Calculated properties

## orthorhombic SnTl2Eu (Cmcm, no. 63)
r²SCAN results
E_hull: 16 meV atom⁻¹
cohesive energy Ec: 2.79 eV per atom
density of states at the Fermi energy: 0.39 per eV per atom
Sommerfeld constant without mass enhancement: 3.68 mJ/(mol K²)
density: 9.91 g/cm^3
DFT+SOC formation energy: -0.408 eV per atom

## V10Si6B (P-31m)
r2SCAN+DMFT at 600 K with a fixed double counting results
magnetic-ion character at the poorer band edge in DMFT, set to 0 if gapless or if a wide band determines the gap: 0.00 %
electronic heat capacity coefficient by DMFT: 32 mJ/(mol K²)

## AgGa4Al5 (C2/m)
r²SCAN results
E_hull: 75 meV atom⁻¹
cohesive energy Ec: 3.15 eV per atom
density of states at the Fermi energy: 0.31 per eV per atom
Sommerfeld constant without mass enhancement: 7.4 mJ/(mol K²)
density: 5.25 g/cm^3

## cubic In2Ge2O7
r2SCAN, harmonic results
edge wavenumber ratio ν_high/ν_low for the first gap in the r2SCAN lattice vibration spectrum (1 in the absence of a gap): 1
DFT-r2SCAN zero point energy: 71.6 meV atom⁻¹
vibrational contribution to the entropy at 298 K using the r²SCAN functional: 204 J/(mol K)

## cubic InAg6O8Cl (Fm-3m, no. 225)
r²SCAN results
E_hull: 2 meV atom⁻¹
cohesive energy Ec: 3.20 eV per atom
density of states at the Fermi energy: 0.50 per eV per atom
Sommerfeld constant without mass enhancement: 18.9 mJ/(mol K²)
density: 6.50 g/cm^3

## tetragonal In8IrCe2 (P4/mmm, no. 123)
r²SCAN results
E_hull: 0.0 meV atom⁻¹
cohesive energy Ec: 3.65 eV per atom
density of states at the Fermi energy: 0.47 per eV per atom
Sommerfeld constant without mass enhancement: 12.2 mJ/(mol K²)
density: 8.56 g/cm^3
DFT+SOC formation energy: -0.539 eV per atom
measured: Sommerfeld coefficient 1397 mJ/(mol K²) (from the heat capacity, on a single crystal)

## tetragonal BiZrTi (I4/mmm, no. 139)
PBEsol+DMFT results
Sommerfeld coefficient γ: 12.711 mJ/(mol K²)

## ScHf2Co4Si4 (Immm)
r²SCAN results
E_hull: 25 meV atom⁻¹
cohesive energy Ec: 5.68 eV per atom
density of states at the Fermi energy: 0.45 per eV per atom
Sommerfeld constant without mass enhancement: 11.7 mJ/(mol K²)
density: 8.19 g/cm^3
DFT+SOC formation energy: -0.742 eV per atom